* Ni3PtSe8 (R-3m, no. 166): r2SCAN+rVV10 field gradient Vzz (Ni) 1.31 ×10²¹ V/m², field gradient's asymmetry (Ni) 0.49, quadrupole coupling size (Ni) 5.14 MHz, highest NQR line (Ni) 2.67 MHz
* NiAu7 (Fm-3m, no. 225): r2SCAN energy of formation 0.07 eV per atom
* Cd5ZnSeS3Te2 (Cm, no. 8): HSE06 volume 28.1 Å³ per atom
* SrPtF6 (R-3m): HSE06 calculated least direct gap 4.87 eV, calculated band gap with spin-orbit coupling 4.54 eV, calculated least direct gap with spin-orbit coupling 4.58 eV
* Zn4B6O13 (I-43m, no. 217): r2SCAN highest mode slope 4.8 cm-1/GPa, highest mode Gruneisen parameter 0.89, least Gruneisen parameter of modes from 50 cm-1 -0.7, bulk modulus 201 GPa [experiment: bulk modulus = 196 GPa (from ultrasonic elastic constants)]
* PbNi3(P2O7)2 (P21/c): r2SCAN+U bulk over shear modulus 1.88, longitudinal sound speed 6.15 km/s, transverse sound speed 3.43 km/s, mean sound speed 3.82 km/s, Debye temperature 505 K, minimum lattice thermal conductivity 1.4 W/(m K)
* BaIn2P2 (P21/m), (10-1) surface, ending in In over 2 P, from the bulk band edges: HSE06 surface ionization energy 3.77 eV
* Ba2HfFeO6 (Fm-3m): PBEsol bulk modulus 180 GPa
* a-ZnSnO3, Ga incorporated on the Zn site, site-averaged, E_F at the VBM, chemical potentials from α-Ga and hcp Zn: r2SCAN (remark: the same calculation in HSE06 failed its lab check; a learned potential made the glass) formation energy (charge +1) -2.35 eV
* Ir4Zn5Ga (C2/m, no. 12): r2SCAN states at the Fermi level per eV per atom of its element (Ir 5d) 0.31, states at the Fermi level per eV per atom of its element (Zn 3d) 0.012, states at the Fermi level per eV per atom of its element (Ga 4s) 0.024, states at the Fermi level per eV per atom of its element (Ga 4p) 0.23
* Sr7Bi3O2 (I4/mmm), (101) surface, ending in SrO over Sr and, on the other side, ending in Sr over Bi: r2SCAN+rVV10 mean surface energy 0.55 J/m², mean tensile surface stress averaged over directions 1.0 N/m
* Na2YF6 (P-62m, no. 189): r2SCAN mean Bader basin volume (Na) 8.1 Å³, mean Bader basin volume (Y) 11.2 Å³, mean Bader basin volume (F) 13.6 Å³
* La2BiCuS5 (Pnma, no. 62): r2SCAN bulk modulus 74 GPa
* ordered Ba0.25Sr0.75TiO3 (I4mm, no. 107), (100)-oriented surface, half a layer of Ti4O8 termination above BaSr3O4, from the bulk band edges: HSE06 surface ionization energy 6.49 eV
* ordered NaGa0.5Al0.5Se2 (I-4, no. 82): r2SCAN+rVV10 electrons per atom (filled shells, Ga 4s) 1.0, band centre from the valence band top (filled shells, Ga 4s) -6.85 eV, electrons per atom (filled shells, Ga 4p) 1.7, electrons per atom (filled shells, Al 3p) 1.7, electrons per atom (filled shells, Se 4p) 4.8, band centre from the valence band top (filled shells, Se 4p) -1.70 eV
* Ir5RhSi4 (C2/m): PBEsol bulk modulus 260 GPa
* ScTi2VC3N (Amm2, no. 38): r2SCAN net moment 0.00 μB per atom
* Ce3Ga (Pm-3m, no. 221), (100)-oriented surface, half a layer of Ce termination above CeGa: r2SCAN tensile surface stress averaged over directions 1.8 N/m
* mullite-type BiMn2O5: r2SCAN+U net moment 0.00 μB per atom
* C4H4O4N2 (P2_1/c, no. 14): r2SCAN and r2SCAN+rVV10 electronic permittivity 3.27, ionic permittivity 1.13, refractive index 1.81, birefringence 0.644, reflectance below the gap 0.083, electronic polarisability 14.2 Å³ per formula unit
* Mo2MnGaN (P4/mmm, no. 123): r2SCAN (remark: metallic, and in good metals electrons carry most of the heat) bulk over shear modulus 2.12, longitudinal sound speed 6.34 km/s, transverse sound speed 3.41 km/s, mean sound speed 3.81 km/s, Debye temperature 482 K, minimum lattice thermal conductivity 1.3 W/(m K)
* Na2Mg2Zn15 (R-3m, no. 166): r2SCAN net moment 0.00 μB per atom
* ScPt2Ga (Cmcm): PBEsol (remark: without LO-TO splitting) top optical phonon 270 cm⁻¹
* cesium uranyl chloride (C2/m, no. 12): HSE06 electronic permittivity 2.77, refractive index 1.66, birefringence 0.088, reflectance below the gap 0.062, electronic polarisability 22.6 Å³ per formula unit [experiment: refractive index = 1.614 (at 589 nm, least principal value)]
* CaPd2PtB (P4mm, no. 99): r2SCAN wavelength (dip in reflectance) 650 nm, reflectance (dip in reflectance) 52 %
* YbB12 (Fm-3m): r2SCAN states at the Fermi level 0.26 per eV per atom
* La2AlP3 (C2/c, no. 15): r2SCAN bulk modulus 71 GPa
* Ag2GaAlTe4 (I-4), Ag vacancy, site 2c at 0 0.5 0.25, in the growth that favours it most: r2SCAN+rVV10 with HSE06 band edges formation energy with Fermi level at valence band top (charge 0) 0.58 eV, formation energy with Fermi level at valence band top (charge -1) 0.62 eV
* Mn3O2(BO3) (Pbam, no. 55), (001)-oriented surface, Mn3O6B2 termination above Mn3O4 and, on the other side, Mn3O4 termination above Mn3O6B2: r2SCAN+U mean surface energy 0.96 J/m², mean tensile surface stress averaged over directions 2.1 N/m
* LaZn3Al (I4mm): MACE-MPA-0 (machine-learned potential) bulk modulus 67 GPa
* CoSbS3 (Pnma, no. 62), Te incorporated on the Sb sublattice: HSE06 (remark: further charges may be stable) transition level above valence band (+1/-1) 0.68 eV, transition level below conduction band (+1/-1) 0.38 eV
* YAgW2O8 (C2/m, no. 12): HSE06 volume 12.8 Å³ per atom